{"compound": "MgTaNi14", "space_group": "P4/mmm", "method": "r2SCAN", "energy above hull [meV/atom]": 43, "cohesive energy [eV/atom]": 4.75, "states at Fermi level [per eV per atom]": 0.91, "unenhanced Sommerfeld coefficient [mJ/(mol K²)]": 34.4, "density [g/cm³]": 9.52, "formation energy with spin-orbit coupling [eV/atom]": -0.076}
{"compound": "LaYGe", "space_group": "I4/mmm, #139", "method": "r2SCAN", "energy above hull [meV/atom]": 36, "cohesive energy [eV/atom]": 4.74, "states at Fermi level [per eV per atom]": 0.60, "unenhanced Sommerfeld coefficient [mJ/(mol K²)]": 4.26, "density [g/cm³]": 5.79}
{"compound": "Sc6Au2ON", "space_group": "Fm-3m, #225", "method": "r2SCAN", "energy above hull [meV/atom]": 32, "cohesive energy [eV/atom]": 5.39, "states at Fermi level [per eV per atom]": 0.91, "unenhanced Sommerfeld coefficient [mJ/(mol K²)]": 21.5, "density [g/cm³]": 6.91, "formation energy with spin-orbit coupling [eV/atom]": -1.553}
{"compound": "CaRh2Al3", "space_group": "Cmcm, #63", "method": "r2SCAN", "energy above hull [meV/atom]": 58, "cohesive energy [eV/atom]": 4.79, "states at Fermi level [per eV per atom]": 0.38, "unenhanced Sommerfeld coefficient [mJ/(mol K²)]": 5.46, "density [g/cm³]": 5.00}
{"compound": "ScNi2RuB", "space_group": "P4/mmm, #123", "method": "r2SCAN", "energy above hull [meV/atom]": 30, "cohesive energy [eV/atom]": 5.68, "states at Fermi level [per eV per atom]": 0.11, "unenhanced Sommerfeld coefficient [mJ/(mol K²)]": 1.30, "density [g/cm³]": 7.45}
{"compound": "La2Ni3Ga4Al", "space_group": "P-4m2", "method": "r2SCAN", "energy above hull [meV/atom]": 87, "cohesive energy [eV/atom]": 4.26, "states at Fermi level [per eV per atom]": 0.64, "unenhanced Sommerfeld coefficient [mJ/(mol K²)]": 15.1, "density [g/cm³]": 7.00}
{"compound": "Sr2FeMoO6", "space_group": "I4/m, #87", "method": "r2SCAN", "energy above hull [meV/atom]": 0.0, "cohesive energy [eV/atom]": 5.69, "states at Fermi level [per eV per atom]": 0.17, "unenhanced Sommerfeld coefficient [mJ/(mol K²)]": 4.0, "density [g/cm³]": 5.73, "measured": "density 5714 kg/m³, or 5.714 g/cm³ (tetragonal double perovskite); Sr2FeMoO6 (I4/mmm): Sommerfeld coefficient 11.5 mJ/(mol K²) (roughly, from 0.45 to 3 K, from the heat capacity, on a polycrystal)"}
{"compound": "Sc8PTe4Se3", "space_group": "R-3m, #166", "method": "r2SCAN", "energy above hull [meV/atom]": 36, "cohesive energy [eV/atom]": 4.84, "states at Fermi level [per eV per atom]": 0.51, "unenhanced Sommerfeld coefficient [mJ/(mol K²)]": 19.2, "density [g/cm³]": 5.21, "formation energy with spin-orbit coupling [eV/atom]": -1.571}
{"compound": "Hf4Zr3Ti", "space_group": "Pmm2, #25", "method": "r2SCAN", "energy above hull [meV/atom]": 50, "cohesive energy [eV/atom]": 5.87, "states at Fermi level [per eV per atom]": 0.99, "unenhanced Sommerfeld coefficient [mJ/(mol K²)]": 18.56, "density [g/cm³]": 9.81, "formation energy with spin-orbit coupling [eV/atom]": 0.027}
{"compound": "Y12InAl7", "space_group": "I4/mcm, #140", "method": "r2SCAN", "energy above hull [meV/atom]": 0.0, "cohesive energy [eV/atom]": 4.28, "states at Fermi level [per eV per atom]": 0.52, "unenhanced Sommerfeld coefficient [mJ/(mol K²)]": 24.6, "density [g/cm³]": 4.24}
{"compound": "Ni5CuIn2", "space_group": "Pbam, #55", "method": "r2SCAN", "energy above hull [meV/atom]": 72, "cohesive energy [eV/atom]": 4.03, "states at Fermi level [per eV per atom]": 0.63, "unenhanced Sommerfeld coefficient [mJ/(mol K²)]": 11.84, "density [g/cm³]": 9.54}
{"compound": "AgGaAl5", "space_group": "P4/mmm, #123", "method": "r2SCAN", "energy above hull [meV/atom]": 108, "cohesive energy [eV/atom]": 3.29, "states at Fermi level [per eV per atom]": 0.41, "unenhanced Sommerfeld coefficient [mJ/(mol K²)]": 6.86, "density [g/cm³]": 4.24}
{"compound": "La4NiPt2", "space_group": "C2/m, #12", "method": "r2SCAN", "energy above hull [meV/atom]": 57, "cohesive energy [eV/atom]": 5.31, "states at Fermi level [per eV per atom]": 0.68, "unenhanced Sommerfeld coefficient [mJ/(mol K²)]": 11.27, "density [g/cm³]": 8.30, "formation energy with spin-orbit coupling [eV/atom]": -0.761}
{"compound": "Cu3SbS4", "space_group": "Pmn2_1, #31", "method": "r2SCAN", "energy above hull [meV/atom]": 21, "cohesive energy [eV/atom]": 3.56, "states at Fermi level [per eV per atom]": 0.03, "unenhanced Sommerfeld coefficient [mJ/(mol K²)]": 0.64, "density [g/cm³]": 4.73, "formation energy with spin-orbit coupling [eV/atom]": -0.302, "measured": "Cu3SbS4 (I-42m): formation enthalpy -248 kJ/mol (powder, 298 K, EMF); Cu3SbS4 (famatinite, I-42m): density 4.52 g/cm³ (given as specific gravity)"}
{"compound": "Sc2CoSn2", "space_group": "C2/m", "method": "r2SCAN", "energy above hull [meV/atom]": 59, "cohesive energy [eV/atom]": 4.36, "states at Fermi level [per eV per atom]": 0.44, "unenhanced Sommerfeld coefficient [mJ/(mol K²)]": 5.15, "density [g/cm³]": 6.28, "formation energy with spin-orbit coupling [eV/atom]": -0.505}
{"compound": "La3Rh2Zn4", "space_group": "C2/m, #12", "method": "r2SCAN", "energy above hull [meV/atom]": 40, "cohesive energy [eV/atom]": 3.74, "states at Fermi level [per eV per atom]": 0.65, "unenhanced Sommerfeld coefficient [mJ/(mol K²)]": 13.77, "density [g/cm³]": 7.37}
{"compound": "HfMnRhIr", "space_group": "F-43m, #216", "method": "r2SCAN", "energy above hull [meV/atom]": 0.0, "cohesive energy [eV/atom]": 6.37, "states at Fermi level [per eV per atom]": 0.26, "unenhanced Sommerfeld coefficient [mJ/(mol K²)]": 2.40, "density [g/cm³]": 13.91, "formation energy with spin-orbit coupling [eV/atom]": -0.830}
{"compound": "Er2ReB6", "space_group": "Pbam, #55", "method": "r2SCAN", "remark": "4f levels left out", "energy above hull [meV/atom]": 0.0, "states at Fermi level [per eV per atom]": 0.19, "unenhanced Sommerfeld coefficient [mJ/(mol K²)]": 3.96, "density [g/cm³]": 10.21, "formation energy with spin-orbit coupling [eV/atom]": -0.729}
{"compound": "Eu2AuGe3", "space_group": "Fmmm, #69", "method": "r2SCAN", "energy above hull [meV/atom]": 0.0, "cohesive energy [eV/atom]": 3.99, "states at Fermi level [per eV per atom]": 0.43, "unenhanced Sommerfeld coefficient [mJ/(mol K²)]": 6.12, "density [g/cm³]": 8.45, "formation energy with spin-orbit coupling [eV/atom]": -0.762}
{"compound": "Mg2TiCo5B2", "space_group": "P4/mbm, #127", "method": "r2SCAN", "energy above hull [meV/atom]": 158, "cohesive energy [eV/atom]": 4.59, "states at Fermi level [per eV per atom]": 0.33, "unenhanced Sommerfeld coefficient [mJ/(mol K²)]": 7.7, "density [g/cm³]": 6.35}
{"compound": "V4Mn3Ni", "space_group": "Pmmm, #47", "method": "r2SCAN", "energy above hull [meV/atom]": 56, "cohesive energy [eV/atom]": 4.29, "states at Fermi level [per eV per atom]": 0.69, "unenhanced Sommerfeld coefficient [mJ/(mol K²)]": 12.88, "density [g/cm³]": 6.83}
{"compound": "Zn2InGa6", "space_group": "C2/m, #12", "method": "r2SCAN", "energy above hull [meV/atom]": 107, "cohesive energy [eV/atom]": 2.38, "states at Fermi level [per eV per atom]": 0.36, "unenhanced Sommerfeld coefficient [mJ/(mol K²)]": 7.56, "density [g/cm³]": 6.48}
{"compound": "Ca2Ir4GaP3", "space_group": "P-4m2, #115", "method": "r2SCAN", "energy above hull [meV/atom]": 67, "cohesive energy [eV/atom]": 5.45, "states at Fermi level [per eV per atom]": 0.27, "unenhanced Sommerfeld coefficient [mJ/(mol K²)]": 6.5, "density [g/cm³]": 10.27, "formation energy with spin-orbit coupling [eV/atom]": -0.864}
{"compound": "CuMnAm2O6", "space_group": "P2_1/c, #14", "method": "r2SCAN+U", "energy above hull [meV/atom]": 88, "states at Fermi level [per eV per atom]": 0.30, "unenhanced Sommerfeld coefficient [mJ/(mol K²)]": 7.2, "density [g/cm³]": 10.1, "formation energy with spin-orbit coupling [eV/atom]": -2.464}
{"compound": "Mg4In3", "space_group": "I4/mmm", "method": "r2SCAN", "energy above hull [meV/atom]": 64, "cohesive energy [eV/atom]": 2.07, "states at Fermi level [per eV per atom]": 0.36, "unenhanced Sommerfeld coefficient [mJ/(mol K²)]": 5.88, "density [g/cm³]": 4.48}
{"compound": "Zr2MoIr", "space_group": "Fm-3m, #225", "method": "r2SCAN", "energy above hull [meV/atom]": 32, "cohesive energy [eV/atom]": 6.58, "states at Fermi level [per eV per atom]": 0.84, "unenhanced Sommerfeld coefficient [mJ/(mol K²)]": 7.96, "density [g/cm³]": 10.92, "formation energy with spin-orbit coupling [eV/atom]": -0.553}
{"compound": "V5W5Mo2", "space_group": "C2/m", "method": "r2SCAN", "energy above hull [meV/atom]": 10, "cohesive energy [eV/atom]": 6.30, "states at Fermi level [per eV per atom]": 0.61, "unenhanced Sommerfeld coefficient [mJ/(mol K²)]": 17.2, "density [g/cm³]": 12.83, "formation energy with spin-orbit coupling [eV/atom]": -0.086}
{"compound": "Ir6GaAl5", "space_group": "Cmmm, #65", "method": "r2SCAN", "energy above hull [meV/atom]": 5, "cohesive energy [eV/atom]": 6.23, "states at Fermi level [per eV per atom]": 0.20, "unenhanced Sommerfeld coefficient [mJ/(mol K²)]": 5.6, "density [g/cm³]": 13.94, "formation energy with spin-orbit coupling [eV/atom]": -0.906}
{"compound": "Sr2YbCu2O4Cl2", "space_group": "I4/mmm", "method": "r2SCAN", "energy above hull [meV/atom]": 59, "cohesive energy [eV/atom]": 4.80, "states at Fermi level [per eV per atom]": 0.58, "unenhanced Sommerfeld coefficient [mJ/(mol K²)]": 15.0, "density [g/cm³]": 5.97, "formation energy with spin-orbit coupling [eV/atom]": -2.321}
{"compound": "Mg3Ir2Ga9", "space_group": "Immm, #71", "method": "r2SCAN", "energy above hull [meV/atom]": 75, "cohesive energy [eV/atom]": 3.48, "states at Fermi level [per eV per atom]": 0.23, "unenhanced Sommerfeld coefficient [mJ/(mol K²)]": 7.7, "density [g/cm³]": 7.73, "formation energy with spin-orbit coupling [eV/atom]": -0.268}
{"compound": "Ta2CSe2", "space_group": "P-3m1", "method": "r2SCAN+rVV10", "energy above hull [meV/atom]": 0.0, "cohesive energy [eV/atom]": 6.88, "states at Fermi level [per eV per atom]": 0.16, "unenhanced Sommerfeld coefficient [mJ/(mol K²)]": 1.95, "density [g/cm³]": 10.22, "formation energy with spin-orbit coupling [eV/atom]": -0.914}
{"compound": "La6SeCl8", "space_group": "R-3, #148", "method": "r2SCAN+rVV10", "energy above hull [meV/atom]": 62, "cohesive energy [eV/atom]": 4.87, "states at Fermi level [per eV per atom]": 0.49, "unenhanced Sommerfeld coefficient [mJ/(mol K²)]": 17.2, "density [g/cm³]": 4.78}